{"formula": "Pb₂CdUO₈", "sg": "Cmmm", "xc": "r²SCAN shifted to the HSE06 gap", "long-wavelength index of refraction": 2.23, "ε_inf": 4.95, "index of refraction at 589 nm": 2.34, "long-wavelength refractive-index anisotropy": 0.165, "double refraction for 589 nm light": 0.181, "optical absorption edge at 1 μm⁻¹ (direct transitions only) [eV]": 3.04}
{"formula": "Rb₂ZnH₄", "sg": "Pnma", "case": "Al substitutional on Zn", "xc": "r²SCAN with HSE06 band edges", "zero-phonon energy for hole capture at a centre of charge 0 [eV]": 4.00, "lattice reorganization energy λ (h⁺ capture, initial q = 0) [eV]": 1.69, "average phonon energy for hole capture in charge state 0 [meV]": 97, "classical hole capture barrier from the configuration coordinate diagram (initial charge 0) [eV]": 0.79, "PL peak position for radiative hole capture by the 0 charge state [eV]": 2.31, "luminescence band width at room temperature for capture of a hole by the defect with charge 0 [eV]": 0.98}
{"formula": "NaBaIrH₆", "sg": "F-43m", "xc": "r²SCAN shifted to the HSE06 gap + SOC", "long-wavelength index of refraction": 1.90, "ε_inf": 3.60, "index of refraction at 589 nm": 1.94, "reciprocal dispersive power": 30, "optical absorption edge at 1 μm⁻¹ (direct transitions only) [eV]": 4.78, "calculated blueshift of the absorption onset from the bandgap [eV]": 0.57}
{"formula": "ordered Hf₀.₂₅Ti₀.₇₅O₂", "sg": "P-1", "case": "conduction-band electrons", "xc": "HSE06 + SOC", "remark": "The electrons are so heavy that they may hop rather than move in bands, which the calculation assumes", "Seebeck coefficient at room temperature and a carrier concentration of 1e+18 cm⁻³ [uV/K]": -757, "Seebeck coefficient at room temperature and a carrier concentration of 1e+19 cm⁻³ [uV/K]": -558, "Seebeck coefficient at room temperature and a carrier concentration of 1e+20 cm⁻³ [uV/K]": -360, "Seebeck coefficient at room temperature and a carrier concentration of 1e+21 cm⁻³ [uV/K]": -168}
{"formula": "InGaPSb", "sg": "Pmm2", "xc": "r2SCAN", "V/N [Å^3/atom]": 27}
{"formula": "Ca₄AuGa₃", "sg": "Pmm2", "case": "Ag substitutional on Au, 1 in 4", "xc": "r2SCAN", "substitution energy E_sub [eV]": 1.1}
{"formula": "Mn₃Ti₃Sn₂O₁₆", "sg": "Cm", "xc": "r²SCAN+U", "stiffness coefficient c11 [GPa]": 269, "stiffness coefficient c12 [GPa]": 88.9, "stiffness coefficient c13 [GPa]": 84.3, "stiffness coefficient c22 [GPa]": 284, "stiffness coefficient c23 [GPa]": 82.0, "stiffness coefficient c33 [GPa]": 194}
{"formula": "AgAlSeS", "sg": "I2₁2₁2₁", "xc": "r2SCAN", "energy above the hull (EAH) [meV per atom]": 4, "cohesive energy [eV per atom]": 3.81, "density [g/cm^3]": 4.47}
{"formula": "AuSbS₃", "sg": "P2₁/c", "xc": "r²SCAN+rVV10", "stiffness coefficient c46 [GPa]": -3.5}
{"formula": "Rb3TlZn2F8", "sg": "P-3m1", "xc": "r²SCAN + SOC", "SOC-induced valence-band spin splitting [meV]": 0.00, "spin-splitting parameter α of the valence band [eV Å]": 0.00, "energy separation of the spin-split conduction bands [meV]": 0.00, "coefficient α of the linear-in-k spin splitting in the conduction band [eV Å]": 0.00}
{"formula": "C₁₃H₁₀BrN₅O₈", "sg": "P1", "xc": "r²SCAN+rVV10", "energy above the hull (EAH) [meV per atom]": 483, "cohesive energy [eV per atom]": 4.83, "density [g/cm^3]": 1.92}
{"formula": "MnNiZn₂", "sg": "I4/mmm", "xc": "r2SCAN", "V/N [Å^3/atom]": 13}
{"formula": "C₆H₁₂CuN₂O₈", "sg": "Fdd2", "xc": "HSE06", "maximum magnitude of the atomic-sphere moment μ(Cu) [μ_B]": 0.78}
{"formula": "Y2Se", "sg": "Cmcm", "xc": "G0W0 from r²SCAN", "τe at 2 eV (G₀W₀) [fs]": 3.4, "G0W0 electron inelastic mean free path at 2 eV [nm]": 1.2, "G0W0 electron inelastic mean free path at 5 eV [nm]": 0.4, "G0W0 hole lifetime at 2 eV [fs]": 1.0, "inelastic scattering length of holes at 2 eV in the G0W0 approximation [nm]": 0.4}
{"formula": "Mn₄CoSiB₂", "sg": "Amm2", "xc": "r2SCAN", "E_f [eV per atom]": -0.3}
{"formula": "zinc-blende CdTe", "sg": "F-43m", "case": "+1.6% uniaxial strain along [110], other dimensions held", "measured": "unstrained CdTe (F-43m): highest zone-centre phonon 141 cm⁻¹ (Raman scattering)", "xc": "PBEsol", "remark": "without LO-TO splitting", "ω_max(Γ) [cm^-1]": 138}